Simulation summary

crystal; space group; system; method; remark; result; experiment
AmB₄O₇; Pmn2₁; -; r2SCAN meta-GGA; -; "energy above the ground-state hull 0.0 meV atom⁻¹; atomisation energy per atom 6.63 eV atom⁻¹; D_calc 6.50 g/cc; formation energy per atom including spin-orbit coupling -2.692 eV atom⁻¹"; -
K2ReO4; C2/m; -; r2SCAN meta-GGA; -; magnetic moment 0.00 μB per atom; -
Hf₃Rh₂In₃; P6̄2m; Pt dopant on a Rh site (Pt_Rh), 1 in 6; SevenNet-0 (machine-learned potential); -; substitution energy -0.43 eV; -
Al₈P₇As; R3m; -; DFT-LDA; -; average electron effective mass 0.32 mₑ; -
AlB2-type manganese diboride; -; -; r2SCANh; in its own antiferromagnetic order; magnetic moment 0.00 μB per atom; saturation moment per atom 0.19 μB (per Mn atom, corrected for Mn3B4 impurity)
2H-tungsten diselenide; P6₃/mmc; Cr dopant on a W site (Cr_W); r2SCAN+rVV10 with HSE06 band edges; -; "unpaired electron count at charge 0 0.00; unpaired electron count at charge -1 1"; -
AuSe₆Br₂; P1̄; -; r2SCAN+rVV10; -; "electron occupation of the 5d subshell per gold atom 9.5; occupied Au 5d band center relative to the valence band maximum -4.13 eV; electron occupation of the 4p subshell per selenium atom 4.0; occupied Se 4p band center relative to the valence band maximum -3.71 eV; electron occupation of the 4p subshell per bromine atom 5.4; occupied Br 4p band center relative to the valence band maximum -2.65 eV"; -
Ge₄S₃Te; C2/m; -; r2SCAN meta-GGA; -; E_f -0.07 eV atom⁻¹; -
Ba₂PrRuO₆; C2/m; -; HSE06 hybrid DFT; -; "high-frequency relative permittivity 5.04; refractive index 2.25; linear birefringence 0.012; sub-bandgap reflectance 0.147; αe 21.3 Å³ per formula unit"; -
Cs₂ScAlC₄O₁₂; P1̄; -; DFT (PBEsol); doubtful; mh* (harmonic average over directions) 3.548 mₑ; -
Y₃CBi; P4/mbm; -; r2SCAN meta-GGA; -; "dNN(Y–C) 2.46 Å; dNN(Y–Bi) 3.31 Å"; -
NaBeAs; P-6m2; -; HSE06 hybrid DFT; -; atomic volume 19.1 Å3/atom; NaBeAs (P63/mmc): volume 18.85 Å³/atom (diffraction)
AcP (actinium phosphide); Fm3̄m; temperature: 300; r2SCAN meta-GGA; -; phonon thermal conductivity along the c axis at 300 K from r2SCAN Boltzmann transport calculations 11.31 W m-1 K-1; -
Cu₂CdSiSeTe₃; Cm; -2% uniaxial strain along [100]; DFT (PBEsol); -; atomic volume 25.7 Å3/atom; -
La₃PdGa₅O₁₄; P321; -; r2SCAN meta-GGA; -; "mh (∥ ab) 20 mₑ; hole effective mass along [001] 2.3 mₑ"; -
Rb₂VTeSe₂; C2/m; -; r2SCAN+rVV10; -; "dNN(V–Se) 2.27 Å; dNN(V–Te) 2.50 Å; dNN(Rb–Se) 3.40 Å"; -
Sr₂Ag₂Al; C2/m; -; r2SCAN meta-GGA; -; g(EF) 0.61 per eV per atom; -
BaMg₃₀NiO₃₂; P4/mmm; -; r2SCAN+U; -; "energy above the ground-state hull 83 meV atom⁻¹; D_calc 3.83 g/cc"; -
ErWB₄; Pbam; -; r2SCAN meta-GGA; -; energy separation ΔE to the next valence band 0.00 eV; -
C₁₆H₂Br₂F₁₀N₄; P1̄; -; r2SCAN+rVV10; -; "average net Bader charge per C atom 0.70 e; average net Bader charge per H atom 0.14 e; average net Bader charge per N atom -1.23 e; average net Bader charge per Br atom 0.04 e; average net Bader charge per F atom -0.67 e"; -
MnRhAsO6; P-31c; -; r2SCAN+U; -; "maximum ρλ over the transport axes 41.9 ×10⁻¹⁶ Ω m²; degree of spin polarization of the current 100 %"; -
ScSe₂(201̄) surface; C2/m; terminated by Se over ScSe, from the bulk band edges; HSE06 hybrid DFT; -; conduction band minimum below the vacuum level 4.78 eV; -
Ca₃Ag₄Ge₄; Immm; -; r2SCAN meta-GGA; -; "stiffness matrix element C11 116 GPa; stiffness matrix element C12 42.4 GPa; stiffness matrix element C13 43.2 GPa; stiffness matrix element C22 122 GPa; stiffness matrix element C23 44.7 GPa; stiffness matrix element C33 115 GPa"; -
InSb(P₂O₇)₂; Pna2₁; Mössbauer hyperfine parameters of 121Sb; r2SCAN meta-GGA; -; "Sb isomer shift relative to InSb 9.71 mm/s; Sb quadrupole interaction eQV_zz -1.52 mm/s; zz component of the Sb electric-field-gradient tensor in its principal axis system 3.47 ×10²¹ V/m²; Sb quadrupolar asymmetry parameter ηQ 0.29"; -
face-centered cubic Pb(110) on orthorhombic TlF(100); -; -; r2SCAN+rVV10 with HSE06 band edges; this method failed a lab check: a barrier's change between two metals on one substrate; "Schottky barrier height for electrons 1.02 eV; Schottky barrier height for holes 2.47 eV"; -
Li₈CeS₆; R3̄; -; r2SCAN shifted to the HSE06 gap; -; "long-wavelength limit of the optical refractive index n∞ 2.17; high-frequency relative permittivity 4.69; RI at 589 nm 2.32; optical birefringence (λ → ∞) 0.033; birefringence (λ = 589 nm) 0.045; direct optical absorption onset E_onset at 1 μm⁻¹ 2.86 eV"; -
NaLiSbCl₆; P3̄1c; -; r2SCAN+rVV10 shifted to the HSE06 gap; -; "RI at 589 nm (polarization ⊥ c) 2.01; nc(589 nm) 1.97"; -
Mn₂CoSn₃(110) surface; Cmmm; -; r2SCAN meta-GGA; -; surface energy per unit area 0.89 J/m2; -
Zr₂TiZn₅; I4/mmm; -; r2SCAN meta-GGA; -; "ε″ (interband, 0.5 eV) 57; ε″ (interband, 0.75 eV) 41; ε″ (interband, 1 eV) 29; ε″ (interband, 1.25 eV) 28; ε″ (interband, 1.5 eV) 25; ε″ (interband, 2 eV) 21"; -
HfTiN2; P4/mmm; dilute Ta solute; r2SCAN meta-GGA; it replaces Hf; "E_sol at the solubility limit 0.35 eV; volume change ΔV -2.4 Å³ per solute atom"; -
Hf₅Co₄Pd; P4/mmm; -; r2SCAN meta-GGA; -; "zz component of the Pd electric-field-gradient tensor in its principal axis system -4.14 ×10²¹ V/m²; Pd quadrupolar asymmetry parameter ηQ 0.00; Pd NQCC (absolute value) 66.1 MHz; highest-frequency Pd NQR line 19.8 MHz"; -
Al₂Te₃ (aluminum telluride); Cc; -; r2SCAN+rVV10; -; "electron effective mass me* at 2° to [101] 0.19 mₑ; electron effective mass me* along the b direction 0.92 mₑ; electron effective mass me* at 2° to [101̄] 1.1 mₑ"; -